Simulation summary

r2SCAN+rVV10 gives NaH$_{2}$AsO$_{4}$·H$_{2}$O (P2$_{1}$/m, no. 11) an As quadrupolar coupling constant C$_{Q}$ (absolute value) of 71.8 MHz and a highest nuclear quadrupole resonance frequency of arsenic of 36.8 MHz. r²SCAN predicts that Hf2NbSn (P4/mmm) (remark: metallic, and in good metals electrons carry most of the heat) has a Pugh ratio (K/G) of 2.23, a longitudinal wave velocity of 4.28 km s⁻¹, a shear sound velocity of 2.27 km s⁻¹, a Debye-averaged speed of sound of 2.53 km s⁻¹, a Debye temp. of 276 K and a minimum lattice thermal conductivity of 0.66 W/m-K. HSE06+SOC gives holes in Sc$_{2}$(CN$_{2}$)$_{3}$ (C2/m, no. 12) a Seebeck coefficient α for a doping density of 1e+18/cm³ at 600 K of 667 μV/K, a Seebeck coefficient α for a doping density of 1e+19/cm³ at 600 K of 469 μV/K, a Seebeck coefficient α for a doping density of 1e+20/cm³ at 600 K of 273 μV/K and a Seebeck coefficient α for a doping density of 1e+21/cm³ at 600 K of 96 μV/K. r2SCAN+rVV10 predicts that tetragonal CuGaS$_{2}$ (101) covered by hexagonal Pt$_{2}$B (0001) (remark: this method failed a lab check: work of separation) has a W$_{sep}$ of 1.89 J/m2. r²SCAN predicts that PdPtCu$_{6}$ (P4/mmm, no. 123) has an unscreened intraband plasma energy of 6.70 eV, a Q$_{LSP}$ (−ε′/ε″) at 633 nm of 0.63, a solar energy absorption of an opaque layer of 32 %, a daylight transmittance of a 10 nm film of 27 %, an energy width ΔE of the hyperbolic window of 0.00 eV and a mean imaginary dielectric constant ε₂ due to interband transitions at wavelengths of 800 to 2500 nm of 20. r2SCAN shifted to the HSE06 gap gives AmSi$_{2}$O$_{2}$N$_{2}$ (P1, no. 1) a theoretical energy difference ΔE (absorption onset minus band gap) of 0.05 eV, an energy at which direct absorption first reaches 10 per micrometre of 2.24 eV and an ideal solar cell efficiency for a 0.5 μm thick absorber with direct absorption only of 29.0 %. r2SCAN+U gives PrFeO$_{3}$ (Pnma, no. 62) a highest spin magnetic moment μ$_{spin}$ in any atom-centred sphere with 4f moments left out of 3.93 μ_B, an average spin splitting in the highest 1 eV of occupied states of 0.010 eV, a splitting between spin-up and spin-down bands averaged over the bottom 1 eV of empty states of 0.004 eV and an E(best non-AM order) − E(best AM order) of 33 meV per magnetic atom. HSE06+SOC predicts that wurtzite CuH has a S$_{undoped}$(900 K) of -95 μV/K. r2SCAN+U gives Li2NpMo2O10 (P-1) an E$_{form}$ of -2.34 eV per atom. MACE-MPA-0 (machine-learned potential) predicts that ordered Sn$_{0.5}$Ge$_{0.5}$Se$_{0.875}$S$_{0.125}$ (P1, no. 1) (remark: doubtful: it includes the strain energy of another functional's geometry) has an alloy formation enthalpy from the P21/c parent compounds SnGeS$_{2}$ and SnGeSe$_{2}$ of 3.095 meV/atom. r2SCAN+rVV10 gives Ba$_{2}$SrB$_{2}$S$_{6}$ (C2/m, no. 12) a mean phonon frequency ⟨ω⟩ for Ba atoms of 75 cm^-1, a mean phonon frequency ⟨ω⟩ for Sr atoms of 123 cm^-1, a mean phonon frequency ⟨ω⟩ for B atoms of 625 cm^-1 and a mean phonon frequency ⟨ω⟩ for S atoms of 227 cm^-1. r2SCAN+rVV10 predicts that Tl$_{2}$Te$_{3}$ (C2/c, no. 15) has a d$_{NN}$(Te–Te) of 2.84 Å and a Tl–Te nearest-neighbor distance of 3.40 Å. r2SCAN with hybrid band edges predicts that a film of Sr$_{0.8}$Al$_{0.2}$O$_{1.1}$ on 4H-SiC (remark: a learned potential made the glass; this method failed a lab check: barrier for electrons) has an electron injection barrier of -0.118 eV. r²SCAN predicts that NiCuZn2 (P4/mmm) has a volume per atom of 12.0 Å^3/atom. r²SCAN predicts that a-W-Ni-P-B (25 at.% Ni, 25 at.% P and 17 at.% B, balance W) (remark: a learned potential made the glass) has a mass density of 11.2 g/cm^3. r²SCAN gives LaSi$_{2}$ deposited on ZnTe (110) an interface energy E$_{int}$ of -0.23 J/m2. r²SCAN predicts that TlSbF6 (R-3m) has a hole effective mass in the ab plane of 2.7 m0 and a m$_{h}$* along c of 5.0 m0. DD-RSH-CAM gives the point defect $\mathrm{As_{Al}}$ in ordered In$_{0.75}$Al$_{0.25}$As (P$\bar{4}$3m, no. 215) a PL band width W(300 K) for electron capture by the +2 state of 0.23 eV. r²SCAN gives AgAu2Zn (Cmmm) an absorption cross section per unit volume of a small sphere in water from 400 to 700 nm of 25 μm²/μm³ and an absorption cross section per unit volume of a small sphere in water from 700 to 1350 nm of 1.3 μm²/μm³. r²SCAN predicts that LaAu$_{2}$ZnAl$_{2}$ (P$\bar{3}$m1, no. 164) has an electronic density of states at the Fermi level N(E$_{F}$) of 0.51 per eV per atom. HSE06 predicts that Ca$_{4}$Bi$_{6}$O$_{13}$ (Amm2, no. 38) has a theoretical energy band gap of 2.93 eV. Experimentally, it has a band gap of 2.82 eV (powder, diffuse reflectance). PBEsol predicts that Lu$_{2}$C$_{3}$N$_{6}$ (R$\bar{3}$c, no. 167) (+1.6% uniaxial strain along [1-100]) has a lowest zone-center optical phonon frequency (negative if imaginary) of 52.66 cm^-1, a mean electronic dielectric constant ε$_{∞}$ of 3.932 and a polarization-averaged long-wavelength refractive index of 1.983. r2SCAN+rVV10 gives CsTlPbBi$_{2}$ (I$\bar{4}$m2, no. 119) an absorption cross section per unit volume of a small sphere in water from 400 to 700 nm of 13 μm²/μm³ and an absorption cross section per unit volume of a small sphere in water from 700 to 1350 nm of 5.5 μm²/μm³. PBEsol+DMFT gives ordered Hf$_{0.5}$Ti$_{0.5}$In$_{2}$Al$_{3}$ (I$\bar{4}$2m, no. 121) a largest lasting magnetic moment of any d shell in the paramagnetic regime of 0.162 μ_B, a largest instantaneous d-electron local moment of 1.686 μ_B and a quasi-particle mass in units of the bare band mass of 1.050.